Reported measurements

formula & method & conventional cell volume \\
\hline
AlPO4 (berlinite (trigonal), P3121, Z = 3, 298 K) & experiment & 231.8 Å³, or 12.88 Å³ per atom \\
Cs5SiP3 (Pnma, Z = 4, diffraction) & experiment & 1314 Å³, or 36.51 Å³ per atom \\
UFe3B2 (P6/mmm, 6 atoms per cell, diffraction) & experiment & 66.22 Å³, or 11.04 Å³ per atom \\
SrMoO4 (scheelite, I41/a, 24 atoms per cell, 923 K, X-ray powder diffraction) & experiment & 359.3 Å³, or 14.97 Å³ per atom \\
AgCd (cP2, Pm-3m, Z = 1, 293 K) & experiment & 36.99 Å³, or 18.50 Å³ per atom \\
Nb3Pb (Cr3Si type, Pm-3n, Z = 2) & experiment & 146.4 Å³, or 18.30 Å³ per atom \\
CaO2 (C11, I4/mmm, 6 atoms per cell) & experiment & 74.06 Å³, or 12.34 Å³ per atom \\
Ba2N (R-3m, hexagonal axes, 9 atoms per cell, 293 K) & experiment & 315.3 Å³, or 35.03 Å³ per atom \\
LaRhC2 (tetragonal CeRhC2-type, P41, 16 atoms per cell, powder XRD) & experiment & 241.6 Å³, or 15.10 Å³ per atom \\
U3Sb4 (Th3P4 type, I-43d, 28 atoms per cell) & experiment & 752.3 Å³, or 26.87 Å³ per atom \\
B6P (rhombohedral, R-3m, 42 atoms per cell, hexagonal axes) & experiment & 367.5 Å³, or 8.75 Å³ per atom \\
Eu(MgAs)2 (P-3m1, Z = 1, X-ray diffraction) & experiment & 122.4 Å³, or 24.47 Å³ per atom \\
Cu3Sn (Pmmn, Z = 2, diffraction) & experiment & 112.4 Å³, or 14.05 Å³ per atom \\
KRb2BiF6 (Fm-3m, 40 atoms per cell, diffraction) & experiment & 822.4 Å³, or 20.56 Å³ per atom \\
ZrMo2O8 (C2/c, Z = 4, diffraction) & experiment & 571.9 Å³, or 13.00 Å³ per atom \\
FeS (troilite, P-62c, Z = 12) & experiment & 362.7 Å³, or 15.11 Å³ per atom \\
V2C (Pbcn, 12 atoms per cell, diffraction) & experiment & 131.9 Å³, or 10.99 Å³ per atom \\
PuP (Fm-3m, Z = 4) & experiment & 180.5 Å³, or 22.56 Å³ per atom \\
ErCrO3 (Pnma, 20 atoms per cell, powder, X-ray diffraction) & experiment & 215.3 Å³, or 10.76 Å³ per atom \\
Ni11As8 (maucherite, P41212, Z = 4) & experiment & 1028 Å³, or 13.53 Å³ per atom \\
PtZr (Pm-3m, 2 atoms per cell) & experiment & 36.26 Å³, or 18.13 Å³ per atom \\
V3S (α (high-temperature), tI32, I-42m, Z = 8) & experiment & 411.5 Å³, or 12.86 Å³ per atom \\
GaP (zincblende, F-43m, Z = 4, 298 K) & experiment & 163.7 Å³, or 20.46 Å³ per atom \\
CsFeBr4 (Pnma, Z = 4, X-ray powder diffraction) & experiment & 904.8 Å³, or 37.70 Å³ per atom \\
Mo5H12C4N2O16 (C2/c, 156 atoms per cell, 293 K, diffraction) & experiment & 1705 Å³, or 10.93 Å³ per atom \\
C7H4N2O2Se (P21, Z = 2, 273 K, diffraction) & experiment & 400.3 Å³, or 12.51 Å³ per atom \\
Na5SiAs3 (P21/c, 36 atoms per cell, diffraction) & experiment & 829 Å³, or 23.03 Å³ per atom \\
Zn4B6O13 (I-43m, Z = 2, diffraction) & experiment & 418.2 Å³, or 9.09 Å³ per atom \\
Mg3Pd5 (Pbam, Z = 2, powder X-ray diffraction) & experiment & 237.3 Å³, or 14.83 Å³ per atom \\
PrN (NaCl type, Fm-3m, Z = 4, structure type probable) & experiment & 137.4 Å³, or 17.17 Å³ per atom \\
Sc5Re24 (I-43m, Z = 2, diffraction) & experiment & 898.6 Å³, or 15.49 Å³ per atom \\
Cs3Bi2Br9 (P-3m1, 14 atoms per cell, powder X-ray diffraction) & experiment & 544.3 Å³, or 38.88 Å³ per atom \\